{"formula": "Sc-Zr-Ga compound ScZrGa2", "sg": "Amm2, No. 38", "xc": "r2SCAN meta-GGA", "resistivity times mean free path along worst axis [×10⁻¹⁶ Ω m²]": 32.8}
{"formula": "Y2Ir3Si", "sg": "R-3m", "xc": "r2SCAN meta-GGA", "mean interband ε2 from 800 to 2500 nm": 41}
{"formula": "LiN3", "sg": "C2/m", "case": "self-trapped electron", "xc": "r2SCAN meta-GGA", "trapping energy [eV]": 1.41, "level below conduction band [eV]": 3.86, "distortion energy [eV]": 2.45, "hopping barrier [eV]": 0.69}
{"formula": "cesium nickel plutonium selenide (CsNiPu2Se4)", "sg": "Cmcm, No. 63", "xc": "r2SCAN+rVV10", "volume [Å³/atom]": 27.8}
{"formula": "VPd3/4H-SiC(000-1) contact", "xc": "r2SCAN with HSE06 band edges", "remark": "this method failed its lab check", "electron barrier [eV]": 1.05, "hole barrier [eV]": 2.09}
{"formula": "CsScSn2F8", "sg": "P-1", "xc": "HSE06 hybrid DFT", "theoretical least direct gap [eV]": 4.35, "theoretical band gap with spin-orbit coupling [eV]": 4.05, "theoretical least direct gap with spin-orbit coupling [eV]": 4.32}
{"formula": "TaV3Ru4", "sg": "R-3m", "xc": "r2SCAN meta-GGA", "field gradient Vzz (Ta) [×10²¹ V/m²]": 0.85, "field gradient's asymmetry (Ta)": 0.00, "quadrupole coupling size (Ta) [MHz]": 65.3, "highest NQR line (Ta) [MHz]": 14.0}
{"formula": "Mg2Zn2Al3", "sg": "C2/m", "xc": "r2SCAN meta-GGA", "nearest neighbours (Zn–Zn) [Å]": 2.44, "nearest neighbours (Zn–Al) [Å]": 2.56, "nearest neighbours (Mg–Zn) [Å]": 2.70}
{"formula": "AsTe", "sg": "Fm-3m, No. 225", "xc": "r2SCAN+rVV10", "unscreened plasma energy of free electrons [eV]": 11.32, "lowest plasmon [eV]": 5.93, "plasmonic quality −ε1/ε2 at 633 nm": 5.9, "sunlight absorbed by an opaque piece [%]": 5, "daylight through a 10 nm film [%]": 19, "mean interband ε2 from 800 to 2500 nm": 42}
{"formula": "HfSrOx glass (Hf:Sr = 53:47)", "xc": "r2SCAN+rVV10", "remark": "a learned potential made the glass", "Cahill-Pohl minimum thermal conductivity at 300 K [W/(m K)]": 0.71, "Cahill-Pohl minimum thermal conductivity at high temperature [W/(m K)]": 0.76, "longitudinal speed of sound [km/s]": 4.15, "transverse speed of sound [km/s]": 2.15}
{"formula": "Pb2As3O6Br", "sg": "P21/m", "xc": "HSE06 hybrid DFT", "electronic permittivity": 4.01, "refractive index": 2.00, "birefringence": 0.107, "reflectance below the gap": 0.111, "electronic polarisability [Å³ per formula unit]": 27.6}
{"formula": "TmAu(110) (Pm-3m)/In(110) (I4/mmm) interface, fit 4", "xc": "r2SCAN+rVV10", "work of separation [J/m²]": 1.64, "shortest distance across [Å]": 2.81, "contact potential [eV]": -0.515}
{"formula": "barium thallium indium arsenide (BaTlInAs2)", "sg": "C2/m, No. 12", "xc": "r2SCAN+rVV10", "energy above hull [meV/atom]": 35, "cohesive energy [eV/atom]": 3.34, "density [g/cm³]": 6.66, "formation energy with spin-orbit coupling [eV/atom]": -0.668}
{"formula": "Zn0.8125Mg0.1875Se/GaAs on GaAs(110)", "xc": "HSE06 with spin–orbit coupling", "hole barrier from the first layer into the second [eV]": -1.088, "theoretical first layer's gap [eV]": 2.498, "theoretical second layer's gap [eV]": 1.304}
{"formula": "ordered TiMo4Ge1.5Si1.5", "sg": "P1, No. 1", "case": "neutral Ti-on-Ge antisite (next to 2 Ge and 8 Mo), supercell of 32 atoms", "xc": "r2SCAN+SOC", "density of states within about 0.4 eV of the Fermi level [states/eV per atom]": 0.578}
{"formula": "As_Si substitutional impurity at the interface between TiC(111) and 4H-SiC(0001)", "case": "areal density 3.05 × 10¹⁴ cm⁻²", "xc": "HSE06 hybrid DFT", "remark": "the reference site may not be converged; a lone dopant may differ; an idealized interface; the same calculation in r2SCAN failed its lab check on Si and Ge", "segregation energy (from the interior of 4H-SiC) [eV]": -2.10}
{"formula": "scheelite-type potassium perruthenate", "xc": "HSE06 hybrid DFT", "sizes of the largest moments within atomic spheres (Ru) [μB]": 0.38, "lab value": "ordered moment 0.57 μB (for Ru, 3.5 K, neutron powder diffraction)"}
{"formula": "silver plumbite (Ag2PbO2)", "sg": "C2/c, No. 15", "case": "(11-1)-oriented surface, outermost layer a half-occupied layer of Ag, subsurface PbO, from the bulk band edges", "xc": "r2SCAN meta-GGA", "surface electron affinity [eV]": 3.21}
{"formula": "V-Al compound VAl10", "sg": "Fd-3m, No. 227", "case": "T = 300 K", "xc": "r2SCAN meta-GGA", "cubic forces at classical thermal displacements percent of harmonic": 17, "four phonon percent of heat carrying phonons scattering": 8, "tunnelling percent of conductivity": 30}
{"formula": "Hg3USe2Cl6", "sg": "C2/m, No. 12", "xc": "r2SCAN+rVV10", "formation energy [eV/atom]": -1.21}
{"formula": "C16H10O4S10", "sg": "P-1, No. 2", "xc": "rVV10", "volume [Å³/atom]": 13.2, "lab value": "volume 13.41 Å³/atom (110 K, diffraction)"}
{"formula": "wurtzite GaN", "sg": "P63mc", "case": "As on N's site next to As on N's site", "xc": "HSE06 hybrid DFT", "binding energy (positive if they attract) (Fermi level at the valence band's top) [eV]": 1.56, "binding energy (positive if they attract) (Fermi level at mid-gap) [eV]": -0.02, "binding energy (positive if they attract) (Fermi level at the conduction band's bottom) [eV]": -0.02, "binding energy (positive if they attract) (between neutral defects) [eV]": -0.02}
{"formula": "Pd-Rh-In compound PdRhIn2", "sg": "Fm-3m, No. 225", "case": "lattice fixed to that of PdNiIn2", "xc": "PBEsol+DMFT", "largest lasting moment of a d shell in the paramagnet [μB]": 0.075, "largest instantaneous moment of a d shell [μB]": 1.098, "mass enhancement of the quasiparticles": 1.065}
{"formula": "indium(III) oxide (In2O3)", "sg": "Pbcn, No. 60", "case": "uniaxially strained by -1.5% along [010]", "xc": "GGA-PBEsol", "remark": "doubtful", "static dielectric constant": 14.7}